Calculated properties

triclinic Zn3(BO3)2 (space group P-1, No. 2) by HSE06 => calculated smallest valence-to-conduction band separation at the same k-point 4.95 eV, calculated E_g^SOC 4.85 eV
Rb3K3CdBr8 (space group R-3m) by HSE06 => calculated smallest valence-to-conduction band separation at the same k-point 4.66 eV, calculated E_g^SOC 4.55 eV
triclinic Hg2CdO2(SeO4) (space group P-1, No. 2) by HSE06 => calculated smallest valence-to-conduction band separation at the same k-point 2.75 eV, calculated E_g^SOC 2.69 eV, calculated spin-orbit-corrected direct band-gap energy 2.76 eV
trigonal ScGaTeO6 (space group P-31c, No. 163) by r²SCAN => calculated smallest valence-to-conduction band separation at the same k-point 4.07 eV, calculated E_g^SOC 3.98 eV
tetragonal AgZn2AlS4 (space group I-42m, No. 121) by HSE06 => calculated smallest valence-to-conduction band separation at the same k-point 3.09 eV, calculated E_g^SOC 3.09 eV
Bi6MgNb3O18 (space group P1) by HSE06 => calculated smallest valence-to-conduction band separation at the same k-point 1.00 eV, calculated E_g^SOC 0.93 eV
C5H3CdN5O2 (space group P21/c) by HSE06 => calculated smallest valence-to-conduction band separation at the same k-point 3.52 eV, calculated E_g^SOC 3.49 eV
trigonal Na2SO3 (space group P-3, No. 147) by HSE06 => calculated smallest valence-to-conduction band separation at the same k-point 6.73 eV, calculated E_g^SOC 6.44 eV
monoclinic C6H6ONBr (space group P2_1, No. 4) by HSE06 => calculated smallest valence-to-conduction band separation at the same k-point 4.79 eV, calculated E_g^SOC 4.75 eV
NaTlNpS3 (space group P21/m) by HSE06 => calculated smallest valence-to-conduction band separation at the same k-point 1.85 eV
cubic (SF3)(BF4) (space group F23, No. 196) by HSE06 => calculated smallest valence-to-conduction band separation at the same k-point 6.88 eV
triclinic Li6Cd5SnSb4 (space group P1, No. 1) by HSE06 => calculated smallest valence-to-conduction band separation at the same k-point 0.91 eV
TlBiSe2 (space group P63/mmc) by HSE06 => calculated smallest valence-to-conduction band separation at the same k-point 0.70 eV
tetragonal Ga2SiTe (space group I-42d, No. 122) by HSE06+D3 => calculated smallest valence-to-conduction band separation at the same k-point 1.52 eV, mass density 4.92 g/cm³, formation energy with respect to competing phases 37 meV/atom
monoclinic CuGaTiTe3 (space group P2_1/m, No. 11) by HSE06 => calculated smallest valence-to-conduction band separation at the same k-point 0.19 eV, calculated E_g^SOC 0.11 eV, calculated spin-orbit-corrected direct band-gap energy 0.14 eV
RbInSnBr6 (space group P312) by HSE06 => calculated smallest valence-to-conduction band separation at the same k-point 3.16 eV, calculated E_g^SOC 2.73 eV, calculated spin-orbit-corrected direct band-gap energy 3.12 eV
monoclinic Ga2Si2O7 (space group C2/c, No. 15) by HSE06 => calculated smallest valence-to-conduction band separation at the same k-point 5.98 eV
monoclinic InAlTe3 (space group Cc, No. 9) by r2SCAN+rVV10 => calculated smallest valence-to-conduction band separation at the same k-point 1.51 eV, calculated E_g^SOC 1.07 eV
monoclinic Mg3Al2Si3N8 (space group P2_1, No. 4) by HSE06 => calculated smallest valence-to-conduction band separation at the same k-point 4.80 eV
triclinic C10H13ClN6O3 (space group P-1, No. 2) by HSE06 => calculated smallest valence-to-conduction band separation at the same k-point 4.24 eV, calculated E_g^SOC 4.18 eV
tetragonal K4SI2 (space group I4/mmm, No. 139) by r2SCAN+rVV10 => calculated smallest valence-to-conduction band separation at the same k-point 1.89 eV, calculated E_g^SOC 1.86 eV
MnSb2S4 (space group C2/m) by HSE06 => calculated smallest valence-to-conduction band separation at the same k-point 1.81 eV, calculated E_g^SOC 1.66 eV; vs measured: MnSb2S4 (phase not stated): band gap = 1.0 eV (600 to 750 K, thermal gap, electrical conductivity)
orthorhombic BaPbGeO4 (space group P2_12_12_1, No. 19) by HSE06 => calculated smallest valence-to-conduction band separation at the same k-point 4.84 eV, calculated E_g^SOC 4.46 eV, mass density 6.47 g/cm³, formation energy with respect to competing phases 11 meV/atom
triclinic C16H12ClNO3 (space group P-1, No. 2) by HSE06 => calculated smallest valence-to-conduction band separation at the same k-point 3.44 eV, calculated E_g^SOC 3.41 eV
orthorhombic K2PbO3 (space group Pnma, No. 62) by HSE06 => calculated smallest valence-to-conduction band separation at the same k-point 2.74 eV, calculated E_g^SOC 2.74 eV, calculated spin-orbit-corrected direct band-gap energy 2.74 eV
orthorhombic Li2Zn4O5 (space group Pnnm, No. 58) by HSE06 => calculated smallest valence-to-conduction band separation at the same k-point 2.94 eV
C5H9N2O4P (space group P21) by HSE06 => calculated smallest valence-to-conduction band separation at the same k-point 4.10 eV, calculated E_g^SOC 4.08 eV
monoclinic C8H24N7Ta (space group C2/m, No. 12) by HSE06 => calculated smallest valence-to-conduction band separation at the same k-point 3.09 eV, calculated E_g^SOC 3.07 eV, calculated spin-orbit-corrected direct band-gap energy 3.08 eV
tetradymite-type Sb2Te2Se by r2SCAN+rVV10 => calculated smallest valence-to-conduction band separation at the same k-point 0.19 eV, calculated E_g^SOC 0.08 eV; vs measured: band gap = 0.34 eV (296 K, optical transmission)
rhombohedral AmOF (space group R-3m, No. 166) by HSE06 => calculated smallest valence-to-conduction band separation at the same k-point 3.52 eV
C6H8N2O2S2 (space group P21/c) by HSE06 => calculated smallest valence-to-conduction band separation at the same k-point 4.02 eV, calculated E_g^SOC 3.96 eV
orthorhombic RbBrO4 (space group Pnma, No. 62) by HSE06 => calculated smallest valence-to-conduction band separation at the same k-point 5.74 eV, calculated E_g^SOC 5.73 eV